Formula & Space group & expt. & Functional & Result \\
\hline
C16H16CuN2O10 & P-1 & - & DFT-HSE06 & calculated least direct gap 2.95 eV \\
Mg6Sn5P12 & I-43m & - & DFT-HSE06 & calculated least direct gap 1.13 eV; calculated band gap with spin-orbit coupling 0.99 eV \\
half-Heusler HfPtSn & - & - & PBE+D3 & calculated least direct gap 1.88 eV \\
C16H12BF4FeNO2 & P-1 & - & DFT-HSE06 & calculated least direct gap 3.79 eV; calculated band gap with spin-orbit coupling 3.76 eV \\
LiPaGeS4 & Imma & - & DFT-HSE06 & calculated least direct gap 1.81 eV; calculated band gap with spin-orbit coupling 1.59 eV; calculated least direct gap with spin-orbit coupling 1.61 eV \\
sodium gallium hydride & Cmcm & - & DFT-HSE06 & calculated least direct gap 6.22 eV \\
wurtzite manganese selenide & - & MnSe (P63mc): band gap 3.5 eV (nanostructure, optical gap) & DFT-HSE06 & calculated least direct gap 3.33 eV \\
Mg2ZnO3 & P-3m1 & - & r2SCANh & calculated least direct gap 4.99 eV; density 4.79 g/cm³; energy above competing phases 33 meV/atom \\